Sn₂TiWS₈ in C2/m, neutral interstitial hydrogen (Hᵢ), 24-atom host supercell, chemical potentials taken from the elemental phases by DFT-r2SCAN → defect formation energy 2.6 eV
Mo₃W in Immm, in the TiMo₃ lattice by DFT-HSE06 → calculated band gap 0.0 eV
GaY₂Ge in P2₁/m by DFT-r2SCAN → mean Bader basin volume (Y) 17.5 Å³, mean Bader basin volume (Ga) 27.9 Å³, mean Bader basin volume (Ge) 29.9 Å³
Cu₄Pd₂Y₃ in C2/m by DFT-r2SCAN → width of hyperbolic range 0.00 eV, mean interband ε2 from 800 to 2500 nm 35
gallium sesquisulfide (Ga₂S₃) in Imm2, T = 600 K by DFT-r2SCAN → median speed (heat carriers along the worst direction) 1.9 km/s, median lifetime (heat carriers along the worst direction) 20 ps
CsLi3TiS4 in R3m by HSEsol → net moment 0.0 μB/atom
Ca2LaNbO6 in Pc, Zr on La's site, in the growth that favours it most by r²SCAN with HSE06 band edges (remark: further charges may be stable) → formation energy with Fermi level at valence band top (charge +1) -2.58 eV, formation energy with Fermi level at valence band top (charge 0) 1.57 eV, formation energy with Fermi level at valence band top (charge -1) 6.68 eV
LaCoPdSb2 in P4/nmm by DFT-r2SCAN (remark: metallic, and in good metals electrons carry most of the heat) → bulk over shear modulus 2.56, longitudinal sound speed 4.38 km/s, transverse sound speed 2.22 km/s, mean sound speed 2.49 km/s, Debye temperature 268 K, minimum lattice thermal conductivity 0.64 W/(m K)
Ti₅Si₃ in contact with Si (110), with segregated Bi by r²SCAN with HSE06 band edges (remark: this method failed its lab check) → electron barrier 0.26 eV, hole barrier 0.86 eV
Al₂Ag₂Te₃Se in C2 by HSEsol → calculated least direct gap 2.01 eV, calculated band gap with spin-orbit coupling 1.85 eV, density 5.38 g/cm³, energy above competing phases 11 meV/atom
BaMnSi3O9 in P-6c2 by r²SCAN+U → mean Bader basin volume (Ba) 25.6 Å³, mean Bader basin volume (Mn) 6.4 Å³, mean Bader basin volume (Si) 2.8 Å³, mean Bader basin volume (O) 15.3 Å³
β-tellurium dioxide in Pbca, oxygen vacancy (V_O), on the 8c site with fractional coordinates (0.21, 0.08, 0.67) by DD-RSH-CAM (remark: further charges may be stable) → transition level above valence band (+2/0) 2.16 eV, transition level below conduction band (+2/0) 1.89 eV
indium(III) sulfide (In₂S₃) in Imm2, (110) slab, slab thickness = 11.2 Å by DFT-r2SCAN → calculated band gap 2.1 eV; vs experiment: bulk In2S3 (β, I41/amd): band gap = 2.1 eV (indirect)
RhGa₃Zn₂O₈ in R3̄m, temperature: 300, bands: hse06, carriers: electrons, doping: 19 by AMSET (r²SCAN's bands fitted to HSE06's, with spin-orbit coupling) → mobility of electrons at 300 K by AMSET 190 cm²/(V s), mobility of electrons at 300 K by AMSET along the second-best axis 189 cm²/(V s), share of polar phonons in the pure crystal's scattering of electrons at 300 K 96 %, rate at which polar phonons scatter electrons in the pure crystal at 300 K 28.8 per ps, mobility with 10¹⁹ electrons per cm³ at 300 K by AMSET 129 cm²/(V s), conductivity with 10¹⁹ electrons per cm³ at 300 K by AMSET 206 S/cm
amorphous Al47La28Zr19Hf6 oxynitride with 39% N by r²SCAN+rVV10 (remark: a learned potential made the glass) → density 5.148 g/cm³, Young's modulus 118.998 GPa, mean coordination of the cations 5.168, mean bond length 2.165 Å, formation energy -2.664 eV/atom
Ag₂S₃ in Fdd2, electron carriers by r²SCAN + spin-orbit coupling (remark: The undoped crystal's own electrons and holes change the coefficient by 10 μV/K or more up to 10¹⁸ per cm³ at 900 K, and the second set's often at heavier doping and lower temperature too. Those values hang on the gap, and on giving electrons and holes the same relaxation time. r2SCAN usually makes a gap too narrow. HSE06 gives these bands a gap of 1.71 eV) → Seebeck coefficient at 900 K (doping 1e+18 per cm³) -574 μV/K, Seebeck coefficient at 900 K (doping 1e+19 per cm³) -516 μV/K, Seebeck coefficient at 900 K (doping 1e+20 per cm³) -323 μV/K, Seebeck coefficient at 900 K (doping 1e+21 per cm³) -149 μV/K
spinel zinc gallate by r²SCAN+rVV10 → density 6.23 g/cm³, cohesive energy 4.81 eV/atom; vs experiment: density = 6.1544 g/cm³
Zn₃Se₂S in Cc, sulfur-site nitrogen (N_S), defect formation energy minimized over growth conditions by r²SCAN with HSE06 band edges → formation energy with Fermi level in mid gap 1.49 eV
Mo₂MnMgO₈ in P2, (1+1) SL by SCAN+rVV10 (remark: doubtful: it includes the strain energy of another functional's geometry) → energy of formation -2.4 eV/atom
amorphous Ge40Sb9Te51 by r²SCAN+rVV10 (remark: a learned potential made the glass) → density 5.62 g/cm³
CrScS₃ in P6₃22 by DFT-r2SCAN → largest atomic moment 2.60 μB, magnetisation 0.00 T, lead of parallel spins over the best other order -103 meV per magnetic atom
ZnBa₂S₃ in Pnma, +0.8% biaxial strain parallel to (001) by DFT-PBEsol → volume 26 Å³/atom; vs experiment: unstrained ZnBa2S3 (Pnma): volume = 26.74 Å³/atom (diffraction)
Zr₅Te₄ in I4/m, (001) slab, slab thickness = 3.8 Å by HISS → surface ionization energy 3.6 eV
cubic Laves phase Ni₂Ca by r²SCAN+DMFT at 600 K with a fixed double counting → magnetic ions' share of the states at the poorer edge of the gap by DMFT, taken as 0 if there is no gap or a wide band sets it 0.00 %
niobium disulphide (NbS₂) in P6₃/mmc, uniaxially strained by -3% along [112̄0], zero transverse strain by HSE06+D3(BJ) → calculated band gap 0.0 eV; vs experiment: unstrained NbS2 (phase not stated): band gap = 0 eV (a metal, no gap)
Cu₃AsSe₂S₂ in Pmn2₁, (010) slab by DFT-r2SCAN → surface ionization energy 4.9 eV
LaSr₃AsTe₂Se in R3m by G0W0@r²SCAN (with r²SCAN's spin-orbit coupling added) → calculated least direct gap by G0W0 with spin-orbit coupling 2.48 eV, calculated excess of the least direct gap over the band gap by G0W0 with spin-orbit coupling 0.43 eV
Rb3AgCu2F9 in P-1 by r²SCAN+U → energy above hull 21 meV/atom, density 4.99 g/cm³
Pt₂Co in P6₃/mmc by DFT-r2SCAN → density 17.50 g/cm³, energy above competing phases 58 meV/atom, cohesive energy 5.46 eV/atom, states at Fermi level 0.80 per eV per atom
Nd₃KTe₄ in R3̄m by r²SCAN+rVV10 → bulk modulus 42 GPa
Cs6LiTl5Sn7 in P1 by DFT-HSE06 → calculated band gap 1.2 eV
Mn₂Zr in I4/mmm, in the VMn₂ lattice by DFT-HSE06 → calculated band gap 0.0 eV